DFT results

crystal & space group & experiment & functional & highest mode slope [cm-1/GPa] & highest mode Gruneisen parameter & least Gruneisen parameter of modes from 50 cm-1 & bulk modulus [GPa] \\
\hline
Se$_{2}$S & P2$_{1}$, #4 & - & r2SCAN+rVV10 & 2.4 & 0.09 & -0.33 & 13 \\
As$_{2}$Se$_{2}$S & C2/m, #12 & - & r2SCAN+rVV10 & -13.7 & -0.82 & -0.82 & 20 \\
La3BiO6 & R-3 & - & DFT (r2SCAN) & 5.4 & 1.25 & 0.8 & 120 \\
zinc(II) selenide & - & bulk modulus = 64.57 GPa & DFT (r2SCAN) & 5.5 & 1.75 & 1.75 & 65 \\
tetradymite-type Sb$_{2}$Te$_{2}$Se & - & bulk modulus = 44 GPa (powder, high-pressure X-ray diffraction) & r2SCAN+rVV10 & 2.1 & 0.33 & 0.0 & 28 \\
Ir$_{3}$RuO$_{8}$ & Immm, #71 & - & DFT (r2SCAN) & 5.5 & 2.06 & -2.75 & 283 \\
orthorhombic zirconium ruthenium phosphide & - & - & DFT (r2SCAN) & 3.1 & 1.79 & 1.37 & 220 \\
orthorhombic silicon diphosphide & Pbam, #55 & SiP2 (phase not stated): bulk modulus = 128.4 GPa (298 K) & r2SCAN+rVV10 & 2.6 & 0.09 & -0.16 & 18 \\
Sc$_{2}$YN$_{3}$ & P-3m1, #164 & - & DFT (r2SCAN) & 3.6 & 1.10 & 1.03 & 194 \\